| Compound | Symmetry | Case | Method | Remark | Result | experimental value |
|---|---|---|---|---|---|---|
| Nb15Rh | Pm-3m | - | DFT-r2SCAN | - | density of states at the Fermi energy 1.04 per eV per atom | - |
| hexagonal KBrI2 | P63/mmc | - | DFT-PBEsol | doubtful | hole effective mass mh* harmonically averaged over directions 1.686 mₑ | - |
| AlVO4 | Cmcm | - | DFT-HSE06 | - | calculated smallest direct band-gap energy Eg,dir 4.75 eV; calculated fundamental gap including spin–orbit effects 4.75 eV | - |
| tetragonal Mg2SeTe | I-42d | (100) plane strained biaxially by +1.5% | DFT-r2SCAN | - | lowest zone-center optical phonon frequency (negative if imaginary) 67.86 cm⁻¹; direction-averaged lattice contribution to the thermal conductivity at 300 K 11.35 W m-1 K-1; κ_lat ⊥ c at 300 K 11.49 W m-1 K-1; lattice thermal conductivity κL along c at 300 K 11.05 W m-1 K-1; mean κ_lat of the monoisotopic crystal at T = 300 K 11.92 W m-1 K-1 | - |
| CsTb5S8 | C2/m | - | r²SCAN+rVV10 | - | electron effective mass m* 0.66 mₑ | - |
| Mn2CoGe | F-43m | at 16 GPa | PBEsol+SOC | - | magnetic moment per atom 0.7 μ_B/atom | Mn2CoGe (F-43m) at ambient pressure: saturation moment per atom 0.7475 μB (polycrystal, 5 K, SQUID) |
| rhombohedral Hf2CrCo3 | R-3m | - | DFT-r2SCAN | - | bare conduction-electron plasma energy Ep 3.43 eV; position of the lowest plasmon resonance 18.01 eV; −Re(ε)/Im(ε) at a wavelength of 633 nm 0.03; solar absorptance of an opaque sample 39 %; visible light transmission (VLT) through a 10 nm film 16 %; width of the hyperbolic region 0.00 eV | - |
| NaSnBrF2 | P21/m | - | r²SCAN shifted to the HSE06 gap | - | principal refractive index at 589 nm (41° from a) 1.79; refractive index n along [010] at λ = 589 nm 1.96; n at 589 nm along the indicatrix axis 29° from the crystallographic c axis 2.01 | - |
| monoclinic K3BS3 | P21/c | (001) slab, K termination above KS, from the bulk band edges | DFT-HSE06 | - | surface ionization energy 4.5 eV | - |
| tetragonal SrCuGe3 | I4mm | - | SevenNet-0 (machine-learned potential) | - | C44 13.55 GPa; Voigt-Reuss-Hill Poisson ratio ν_VRH 0.397; longitudinal sound speed in the polycrystalline material 3.625 km s⁻¹; isotropic aggregate VS 1.496 km s⁻¹; θD from the mean sound velocity 184.2 K | - |
| triclinic Nd2Mn3Sb4S12 | P-1 | - | DFT-r2SCAN | - | 5d-projected electron count per Nd site in the occupied bands 1.8; 3d-projected electron count per Mn site in the occupied bands 5.3; VBM-referenced center of mass of the occupied Mn 3d partial DOS -2.81 eV; 5s-projected electron count per Sb site in the occupied bands 1.9; VBM-referenced center of mass of the occupied Sb 5s partial DOS -8.43 eV; 5p-projected electron count per Sb site in the occupied bands 2.3 | - |
| K2NiCl5 | I4mm | - | r²SCAN+U+rVV10 | - | μ0M 0.055 T | - |
| monoclinic CuAl5Se8 | C2 | - | DFT-r2SCAN | - | Cu-projected mean phonon frequency 117 cm⁻¹; Al-projected mean phonon frequency 307 cm⁻¹; Se-projected mean phonon frequency 150 cm⁻¹ | - |
| monoclinic CuZn2F6 | P21/c | - | DFT-r2SCAN | - | C11 142 GPa; C12 44.2 GPa; C13 60.5 GPa; C22 62.6 GPa; C23 56.1 GPa; C33 115 GPa | - |
| hexagonal MgPt2Zn3 | P6/mmm | - | DFT-HSE06 | - | lowest zone-center optical phonon frequency (negative if imaginary) 39.97 cm⁻¹ | - |
| Cm4Zr3TiO14 | R-3m | - | DFT-r2SCAN | - | absolute local spin moment on curium including SOC 6.17 μB | - |
| tetragonal Y4GeBi2 | I-42d | - | r²SCAN+rVV10 | - | main component Vzz of the EFG tensor at Bi -18.2 ×10²¹ V/m²; Bi quadrupolar asymmetry parameter ηQ 0.92; absolute value of the nuclear quadrupole coupling constant of bismuth 186 MHz; highest nuclear quadrupole resonance frequency of bismuth 28.7 MHz | - |
| monoclinic TiGe3O8 | P2/m | - | r²SCANh | - | calculated max. energy gap near EF 2.859 eV; calculated gap between the highest occupied and lowest unoccupied levels 2.859 eV | - |
| orthorhombic SrAgAsO4 | Cmcm | - | MS-B86bl | - | electron effective mass m* 0.37 mₑ | - |
| orthorhombic SiP2 | Pbam | As on the P site (As_P), Wyckoff position 4h (0.11, 0.61, 0.5), at the chemical potential limit most favourable to the defect | r²SCAN+rVV10 with HSE06 band edges | Its formation energy is below zero at every Fermi level, so either the crystal takes up this defect in bulk, or a competing phase that would limit it isn't listed | formation energy at the VBM for charge state 0 -0.13 eV | - |
| orthorhombic Ca4Ni3Zn | Pmm2 | - | DFT-r2SCAN | - | density of states at the Fermi energy 0.60 per eV per atom | - |
| Pd2PtSn | P4/mmm | -4.5% biaxial strain in the (001) plane | DFT-r2SCAN | without LO-TO splitting | highest phonon wavenumber at q = 0 (without LO–TO splitting) 234 cm⁻¹ | - |
| Ti2Ru3BiSb | R3m | 1 + 1 superlattice | BLYP | doubtful: it includes the strain energy of another functional's geometry | formation energy from the elements -0.2 eV atom⁻¹ | - |
| Ni3RhCu2 | C2/c | - | DFT-r2SCAN | - | formation energy from the elements 0.1 eV atom⁻¹ | - |